With r2SCAN meta-GGA, we obtain for AgInGa (Pmmm, No. 47) an energy above the convex hull of 63 meV atom⁻¹, a cohesive energy per atom of 2.68 eV atom⁻¹, a DOS(E$_{F}$) of 0.30 per eV per atom, a bare linear specific-heat coefficient γ$_{b}$ of 2.13 mJ/(mol K²) and a density ρ of 7.81 g/cm³.
Calculations on NiV(PO$_{4}$)$_{2}$ (P2$_{1}$/m, No. 11) with r²SCAN+U yield a S$_{vib}$ at 100 K of 34 J/(mol K), a S$_{vib}$ at 200 K of 107 J/(mol K), a S$_{vib}$ at 298 K of 174 J/(mol K), a S$_{vib}$ at 600 K of 334 J/(mol K) and a S$_{vib}$ at 1000 K of 473 J/(mol K).
With PBEsol+DMFT at 600 K with a fixed double counting, we obtain for Y2Co2Al (Immm) a relative DMFT spectral weight of the magnetic ions at the poorer gap edge (taken as 0 for no gap or a gap set by a wide band) of 0.00 % and an electronic heat capacity coefficient by DMFT of 19.20 mJ/(mol K²).
Calculations on Ca$_{3}$Ce$_{2}$PaP$_{6}$ (C2/m, No. 12) with r2SCAN meta-GGA yield an energy above the convex hull of 2 meV atom⁻¹, a cohesive energy per atom of 4.95 eV atom⁻¹, a DOS(E$_{F}$) of 0.87 per eV per atom, a bare linear specific-heat coefficient γ$_{b}$ of 24.5 mJ/(mol K²), a density ρ of 4.57 g/cm³ and a ΔE$_{f}$ with SOC of -1.553 eV atom⁻¹.
Calculations on MoZn13 (C2/m) with r2SCAN meta-GGA yield an energy above the convex hull of 22 meV atom⁻¹, a cohesive energy per atom of 1.77 eV atom⁻¹, a DOS(E$_{F}$) of 0.22 per eV per atom, a bare linear specific-heat coefficient γ$_{b}$ of 7.1 mJ/(mol K²) and a density ρ of 7.48 g/cm³.
With PBEsol+DMFT, we obtain for Fe$_{3}$Zn (R$\bar{3}$m, No. 166) an electronic specific-heat coefficient γ of 26.240 mJ/(mol K²).
With a learned potential, harmonic, at constant volume, without any electrons' part, on a structure that the potential relaxed and DFT didn't, we obtain for ordered In$_{0.5}$Ga$_{0.5}$Pb (P4/nmm, No. 129) a constant-volume heat capacity C$_{V}$ at 298 K (MLIP, harmonic approximation) of 49.4 J/(mol K).
With PET-OMAD-S (machine-learned potential), we obtain for indium phosphide (InP) (P4$_{2}$/mnm, No. 136) a lowest ω$_{opt}$(Γ) (< 0 if imaginary) of 22.21 1/cm, an average linear CTE at 300 K of 3.507 ppm/°C, a heat-capacity-weighted average of the mode Grüneisen parameters at 300 K of 0.441, a heat capacity at 300 K under constant pressure of 45.48 J/(mol K) and an entropy at 298.15 K of 66.38 J/(mol K). Experiment gives InP (F-43m) a linear thermal expansion coefficient of 4.75 10⁻⁶/K (288 to 923 K), a Grüneisen parameter of 0.6 (high-temperature value, thermal expansion) and a standard entropy of 59.8 J/(mol K) (298 K). Experiment gives InP (zincblende, F-43m) a heat capacity of 45.2 J/(mol K) (300 K).